Nb3VO8F4 (Pmm2, #25) by HSE06 hybrid DFT → atomic volume 15 A^3/atom
Au3Zn (I41/acd) by r2SCAN meta-GGA → average Bader volume per Au atom 18.4 Å^3, average Bader volume per Zn atom 11.2 Å^3
SrGe(PO4)2 (C2/m, #12), holes by HSE06+SOC → Seebeck coefficient α for a doping density of 1e+18/cm³ at room temperature 657 uV/K, Seebeck coefficient α for a doping density of 1e+19/cm³ at room temperature 460 uV/K, Seebeck coefficient α for a doping density of 1e+20/cm³ at room temperature 268 uV/K, Seebeck coefficient α for a doping density of 1e+21/cm³ at room temperature 100 uV/K
4H-SiC covered by Hf2Nb2O9 by dielectric-dependent PBE0 (remark: a learned potential made the glass) → calculated insulator bandgap Eg 5.49 eV
Mg14CoVO16 (P4/mmm, #123), at 600 K by r2SCAN+U → lattice thermal conductivity (κl) along [100] 14 W m-1 K-1, lattice thermal conductivity along the b axis 14 W m-1 K-1, lattice thermal conductivity along the c axis 15 W m-1 K-1
CuBe3AlO5 (P63mc, #186) by Boltzmann equation in r2SCAN → off-diagonal share of the lattice thermal conductivity at room temperature from r2SCAN Boltzmann transport 0.24 %, anisotropy factor κ_lat(max)/κ_lat(min) at room temperature from the BTE with the r2SCAN meta-GGA 2.22, κ_lat along the lowest-conductivity axis (T = 300 K, BTE, r²SCAN) 49.29 W m-1 K-1, average relative linewidth ⟨Γ/ω⟩ at room temperature from the r2SCAN phonon Boltzmann equation 0.41 %, Tr(κL)/3 at room temperature from DFT (r2SCAN) and the Boltzmann transport equation 89.45 W m-1 K-1
Cs2PbGe (P-42c, #112) by r2SCANh → atomic volume 46 A^3/atom
CrTiSbO6 (P42nm) by r2SCAN+U → Néel temperature TN 5.3 K, mean-field estimate of the ordering temperature 8.2 K, Weiss temperature θW -18 K, magnon bandwidth 1.8 meV, spin-wave velocity along the fastest direction 0.92 km s⁻¹, lowest magnon velocity 0.61 km s⁻¹
LaPt3As (P4/nmm, #129) by r2SCAN meta-GGA → ΔEf -1.0 eV per atom
glassy lanthanum silicon strontium yttrium oxynitride (La0.46Si0.41Sr0.08Y0.05O1.317N0.232) by a learned potential → ρ_mass 4.839 g/cm³, atomic density (N) 66.809 atoms/nm³, mean cation co-ordination number 5.842
Cs2CeScSe4 (P-3m1, #164) by r2SCAN+rVV10 → in-plane (ab) electron effective mass 0.71 mₑ, effective electron mass in the c direction 0.94 mₑ
CrAgIn8 (P4mm, #99) by r2SCAN meta-GGA → maximum atomic magnetic moment μ_max 3.29 Bohr magnetons, spontaneous magnetization 0.00 T, absolute value of the spin polarization at EF 1 %
WPt9Ga2 (P4/mmm, #123) by r2SCAN meta-GGA → ε2^inter(0.5 eV) 49, ε2^inter(0.75 eV) 33, ε2^inter(1 eV) 34, ε2^inter(1.25 eV) 39, ε2^inter(1.5 eV) 36, ε2^inter(2 eV) 38
MgRuIn2 (Cmcm, #63) by SevenNet-0 (machine-learned potential) → bulk modulus 68 GPa
VW2Cr (P4/mmm, #123) by r2SCAN meta-GGA → V 3d partial density of states at the Fermi level per eV per V atom 0.57, W 5d partial density of states at the Fermi level per eV per W atom 0.26, Cr 3d partial density of states at the Fermi level per eV per Cr atom 0.40
ordered LaIn0.5Al0.5O3 (P21/c, #14) by r2SCAN meta-GGA → low-frequency dielectric constant 23
BaCd2 (Imma) by r2SCAN meta-GGA → bulk resistivity at room temperature 76 μΩ·cm
CuIrTeO6 (C2/c, #15) by r2SCAN+U → Cu 3d PDOS per atom integrated over occupied states 9.2, occupied Cu 3d band center relative to the Fermi level -4.10 eV, Ir 5d PDOS per atom integrated over occupied states 6.6, occupied Ir 5d band center relative to the Fermi level -3.52 eV, Te 5s PDOS per atom integrated over occupied states 0.8, occupied Te 5s band center relative to the Fermi level -10.51 eV
C10H10Cl2N2S2Zn (C2/c, #15) by r2SCAN+rVV10 → ΔEf -0.2 eV per atom
monolayer PtS2 on NbS2 by r2SCAN+rVV10 → ideal work of separation (unrelaxed) 0.280 J m⁻², height of the monolayer above the substrate surface 3.23 angstrom, contact work function 6.31 eV, sheet-induced vacuum level shift -0.240 eV
CaNbB4 (P6/mmm, #191) by PET-OMat-S (machine-learned potential) → frequency of the lowest Γ-point optical mode (negative values denote imaginary frequencies) 188.7 cm⁻¹
MnCrAsO6 (P42nm, #102) by r2SCAN+SOC → anisotropy constant K -0.24 MJ/m³
Hg5ZnS2Te4 (P3m1) by Stillinger-Weber (force field) → atomic volume 30 A^3/atom
ScAl7N8 (Cm), Al vacancy, site 2a at 0.51 0 0.01 by r2SCAN with HSE06 band edges (remark: further charges may be stable) → E(-2/-3) - E_VBM 3.00 eV, E_CBM - E(-2/-3) 2.35 eV
Mg14FeCrO16 (Pmmm, #47) by r2SCAN+U → bulk modulus 167 GPa
C22H24Cl4Cu2N6S2 (P-1, #2) by r2SCAN+rVV10 → atomic volume 11 A^3/atom
Sr5Nb4O15 (P-3c1, #165) by HSE06 hybrid DFT → calculated energy band gap 4.5 eV [observed: optical gap 4.04 eV (at an unstated temperature, from the onset of diffuse reflectance, on a powder)]
MgCd3Te4 (P-43m) by r2SCAN+SOC → spin-orbit splitting energy Δ0 of the valence band 0.82 eV, valence-band spin splitting 0.00 meV, CB spin splitting 0.00 meV
Ra3Am2O5Te (Pmmm, #47) by r2SCAN meta-GGA → hull distance 4 meV atom⁻¹, cohesive energy Ec 5.08 eV per atom, mass per unit volume 8.86 g/cm³, SOC-corrected formation energy -2.810 eV per atom
La2Y2Pt3 (I213) by r2SCAN meta-GGA → La 5d partial density of states at the Fermi level per eV per La atom 1.00, La 4f partial density of states at the Fermi level per eV per La atom 0.14, Y 4d partial density of states at the Fermi level per eV per Y atom 0.83, Pt 5d partial density of states at the Fermi level per eV per Pt atom 0.14
Co3MnTe4 (P-43m, #215) by r2SCAN meta-GGA → average Bader volume per Co atom 15.7 Å^3, average Bader volume per Mn atom 13.7 Å^3, average Bader volume per Te atom 37.2 Å^3
L12 LaSn3 (Pm-3m), neutral Sn vacancy, 32-atom cell by DFT (PBEsol) → average outward displacement of the defect's nearest neighbors -0.037 angstrom, maximum host-atom displacement Δr_max 0.074 angstrom